DFT results

We ran r2SCAN on BaZnOS [Cmcm] and found that its cell volume per atom is 19.5 Å³ per atom. In the lab, BaZnOS (Cmcm) shows a volume of 19.47 Å³/atom (240 K, diffraction). We ran r2SCAN on Rb4K2In2O5 [C2/m] and found that its energy above the hull (EAH) is 8 meV atom⁻¹, its atomization energy per atom is 3.22 eV atom⁻¹ and its mass per unit volume is 4.25 g cm⁻³.